First-principles data

Formula, Symmetry, Case, lab value, Functional, Computed E_gap [eV]
ZnIn2GeO6, P-3m1, -, -, r2SCAN+D3(BJ)-ATM, 0.00
CdInBr3, #62, -, -, an optimally tuned hybrid with spin-orbit coupling, 3.33
ScZrTaO6 (100), #102, 9.6 Å thick film, -, WC, 3.44
Na3Fe3(PO4)4, #15, -, -, r2SCAN+U, 2.67
NaMnAs, #129, -, -, hybrid DFT (HSE06), 1.61
α′-Ag3In, Pm-3m, +3.6% uniaxial strain along [111], -, LAK, 0.00
Sr2La4Sn3O2, #139, -, -, hybrid DFT (HSE06), 0.00
demicheleite-(Br) (BiSBr), Pnma, on the r2SCAN+rVV10 structure, band gap 1.95 eV (experimental value quoted from Springer Materials), HSE06 with spin-orbit coupling, 2.05
PbMn(SeO4)2, #155, -, -, hybrid DFT (HSE06), 4.19
CsRbAg6Te4, C2/m, -, -, DFT-PBEsol, 1.53
Rb3TlCr2Br9, P-3m1, -, -, hybrid DFT (HSE06), 0.00
LaIn2S4, #63, -, -, hybrid DFT (HSE06), 0.00
Sr2Ge, #225, uniaxially strained by -1% along [111], -, MN12-SX, 0.75
Mg6Ni16As7, #225, -, -, DFT (r2SCAN), 0.00
NbTe4, P4/ncc, -, "NbTe4 (P4/mcc): band gap 0 eV (metallic, no gap)", hybrid DFT (HSE06), 0.00
YAuAg, #107, -, -, OFR2, 0.00
BaCdGeSe4, #40, -, BaCdGeSe4 (orthorhombic): band gap 1.77 eV, r2SCAN+rVV10, 1.93
InAlGa2Sb4, #38, -, -, DD-r2SCANH, 0.76
Zn2NF, #33, -, Zn2NF (phase not stated): band gap 2.8 eV, DFT (r2SCAN), 2.03
C2H6N10O2, #2, -, -, r2SCAN+D3(BJ), 3.56
Ti2Si, #140, constrained to the Ti2Ge lattice, -, DFT-PBEsol, 0.00
K3SeF, #221, constrained to the K3TeF lattice, -, GW (G₀W₀@LDA), 3.39
wolframite-type MgWO4, P2/c, -, "band gap 4.06 eV (wolframite, monoclinic)", HSE06+D3, 4.99
SiO2, #12, -, "SiO2 (amorphous, fused silica): band gap 9.0 eV (298 K)", hybrid DFT (HSE06), 7.35